Computed values

Cu2GeTeI2 (No. 156)
functional: HSE06
calculated band gap: 1.56 eV

B3 AlP, biaxially strained by +2.4% in the (001) plane
functional: PBEsol
calculated band gap: 1.19 eV
observed: unstrained AlP (F-43m): band gap 2.43 eV

SiAs (No. 194)
functional: r2SCAN+rVV10
calculated band gap: 0.51 eV
observed: SiAs (C2/m): band gap 1.45 eV (powder, diffuse reflectance)

Sn2SrSi2 (No. 164), cell parameters taken from SrAl2Si2
functional: PBEsol
calculated band gap: 0.00 eV

LuNpSe4 (P21/m)
functional: r2SCAN+rVV10
calculated band gap: 0.00 eV

WFeP (Pnma)
functional: r2SCAN
calculated band gap: 0.00 eV

InSiTe3 (P-31m)
functional: HSE06
calculated band gap: 0.82 eV

TiLu2O5 (No. 15)
functional: PBE
calculated band gap: 2.92 eV

SnTlF3 (No. 148)
functional: HSE06
calculated band gap: 3.64 eV

As2PTe3I3 (P31m)
functional: HSE06
calculated band gap: 1.34 eV

BaLi2P2 (No. 139)
functional: r2SCAN
calculated band gap: 0.51 eV

NaTlF4 (I41/amd)
functional: an optimally tuned hybrid with spin-orbit coupling
calculated band gap: 5.99 eV

Sc2Ag3LuS6 (No. 162)
functional: G0W0 with spin-orbit coupling
calculated band gap: 2.20 eV

antiperovskite SnBa3O
functional: HSE06
calculated band gap: 0.00 eV

LuPdSb (F-43m), on the lattice of LuNiSb
functional: HSE06
calculated band gap: 0.47 eV

Ag2Se7S8 (No. 5)
functional: PBE
calculated band gap: 0.83 eV

AuCs (No. 221), at 3 GPa
functional: mBJ
calculated band gap: 0.78 eV
observed: AuCs (CsCl type, Pm-3m) at ambient pressure: optical gap 2.6 eV (298 K)

BiYTeS2 (No. 156)
functional: r2SCAN+rVV10
calculated band gap: 1.58 eV

Al4CaSrAs4 (No. 164)
functional: GW (G₀W₀@r2SCAN)
calculated band gap: 0.99 eV

Ir7Lu3B2 (No. 166)
functional: PBE
calculated band gap: 0.00 eV

sphalerite (ZnS), (110) surface, t_film = 5.7 Å
functional: HSE06
calculated band gap: 3.39 eV
observed: bulk ZnS (zincblende, F-43m): band gap 3.8 eV (direct)

Ag3GeO4 (No. 218)
functional: r2SCAN
calculated band gap: 0.00 eV

chalcopyrite ZnGeAs2
functional: HSE06
calculated band gap: 1.12 eV
observed: band gap 1.15 eV

ZnCu2I6 (No. 3)
functional: HSE06
calculated band gap: 0.00 eV

CaBaNH (No. 186)
functional: G0W0 with spin-orbit coupling
calculated band gap: 3.01 eV

ferroselite (FeSe2)
functional: PBE0
remark: doubtful: the step to a band edge, which was taken from another method's bands, may not hold here
calculated band gap: 2.20 eV
observed: band gap 0.9 eV

InSc2N3 (No. 139), biaxially strained by -0.75% in the (001) plane
functional: PBE0
calculated band gap: 2.25 eV

SnGe2Te3 (No. 123)
functional: r2SCAN
calculated band gap: 0.00 eV

AlLaPbS4 (No. 4)
functional: an optimally tuned hybrid with spin-orbit coupling
calculated band gap: 3.09 eV

B2NP (P3m1), -1.5% biaxial strain in the (0001) plane
functional: PBEsol
calculated band gap: 0.00 eV

ZnMgSe2 (No. 186)
functional: PBE0@PBE
calculated band gap: 3.39 eV

hexagonal Li3P, (0001) in-plane biaxial strain of +2%, no out-of-plane cell relaxation
functional: AM05
calculated band gap: 0.71 eV